Computed values

When Mn2Fe (space group I4/mmm) is calculated with r2SCAN, the largest atomic moment is 3.31 μB, the magnetisation is 0.00 T and the size of the spin polarisation at Fermi level is 0.00 %.
When GdLaO2 (space group R-3m, no. 166) is calculated with r2SCAN+rVV10, the largest atomic moment is 6.86 μB, the magnetisation is 0.00 T, the size of the spin polarisation at Fermi level is 0.00 % and the lead of parallel spins over the best other order is -8 meV per magnetic atom.
We ran r2SCAN on MnSi2 (space group I4/mmm, no. 139) and found that its largest atomic moment is 1.44 μB, its magnetisation is 0.00 T, its size of the spin polarisation at Fermi level is 0.00 % and its lead of parallel spins over the best other order is -19 meV per magnetic atom.
We ran r2SCAN+U on MoFe2O6 (space group P42/mnm, no. 136) and found that its largest atomic moment is 3.96 μB, its magnetisation is 0.00 T and its lead of parallel spins over the best other order is -100 meV per magnetic atom.
We ran r2SCAN+rVV10 on MnNH (space group P4/nmm) and found that its largest atomic moment is 3.56 μB, its magnetisation is 0.00 T and its lead of parallel spins over the best other order is -666 meV per magnetic atom.
When SnFeMn6N2 (space group P4/mmm, no. 123) is calculated with r2SCAN, the largest atomic moment is 3.17 μB, the magnetisation is 1.56 T, the size of the spin polarisation at Fermi level is 6 % and the lead of parallel spins over the best other order is -28 meV per magnetic atom.
When Zr2Co2Zn (space group P4/mbm) is calculated with r2SCAN+rVV10, the largest atomic moment is 1.16 μB, the magnetisation is 0.00 T, the size of the spin polarisation at Fermi level is 0.00 % and the lead of parallel spins over the best other order is -11 meV per magnetic atom.
We ran r2SCAN on Ti2AlO4 (space group Fd-3m, no. 227) and found that its largest atomic moment is 0.69 μB, its magnetisation is 0.00 T, its size of the spin polarisation at Fermi level is 0.00 % and its lead of parallel spins over the best other order is -25 meV per magnetic atom.
When In3Ni2Sc4Si (space group P2/m, no. 10) is calculated with r2SCAN (remark: the magnetic order is undecided), the largest atomic moment is 0.24 μB, the magnetisation is 0.01 T, the size of the spin polarisation at Fermi level is 2 % and the lead of parallel spins over the best other order is 0.0 meV per magnetic atom.
When MnCuLu2O6 (space group P21/c, no. 14) is calculated with r2SCAN+U, the largest atomic moment is 2.61 μB, the magnetisation is 0.00 T and the lead of parallel spins over the best other order is -4 meV per magnetic atom.
When Ti3Mg (space group P63/mmc, no. 194) is calculated with r2SCAN, the largest atomic moment is 1.09 μB, the magnetisation is 0.00 T, the size of the spin polarisation at Fermi level is 0.00 % and the lead of parallel spins over the best other order is -26 meV per magnetic atom.
When ZnCuTi2 (space group Fm-3m, no. 225) is calculated with r2SCAN, the largest atomic moment is 0.62 μB, the magnetisation is 0.33 T, the size of the spin polarisation at Fermi level is 15 % and the lead of parallel spins over the best other order is 7 meV per magnetic atom.
We ran r2SCAN+U on Au2Co2O5 (space group P-3m1, no. 164) (remark: the magnetic order is undecided) and found that its largest atomic moment is 2.59 μB, its magnetisation is 0.31 T, its size of the spin polarisation at Fermi level is 61 % and its lead of parallel spins over the best other order is 3 meV per magnetic atom.
We ran r2SCAN on Mn7C3 (space group P63mc, no. 186) and found that its largest atomic moment is 3.01 μB, its magnetisation is 0.00 T, its size of the spin polarisation at Fermi level is 0.00 % and its lead of parallel spins over the best other order is -141.5 meV per magnetic atom.
We ran r2SCAN on ScMn2O4 (space group Imma, no. 74) and found that its largest atomic moment is 3.90 μB, its magnetisation is 0.00 T and its lead of parallel spins over the best other order is -54 meV per magnetic atom.
When NdCrO4 (space group I41/amd) is calculated with r2SCAN+U (remark: 4f moments left out), the largest atomic moment is 0.75 μB, the magnetisation is 0.00 T and the lead of parallel spins over the best other order is -10 meV per magnetic atom. As measured, NdCrO4 (I41/amd) has an ordered moment of 0.66 μB (for Cr, 2 K, powder neutron diffraction).